formula & space group & system & method & result & lab value \\
\hline
MoPd3 & R-3m, rhombohedral & +6.75% shear strain between [1-100] and [11-20] & r2SCAN+rVV10 & density of states within about 0.2 eV of the Fermi energy 0.912 states/eV per atom; Fermi-surface average of v_F 4.321 10⁵ m/s; elastic strain energy 9.573 meV per atom; τ 3.461 GPa & - \\
hcp nickel & - & - & vdW-DF-C09 & density of states within about 0.2 eV of the Fermi energy 1.995 states/eV per atom; Fermi-surface average of v_F 1.990 10⁵ m/s; spin polarization near the Fermi level -82.92 %; maximum local spin moment 0.644 μB & Ni (Fm-3m): ordered moment = 0.6 μB (for Ni, reduced to saturation at 0 K) \\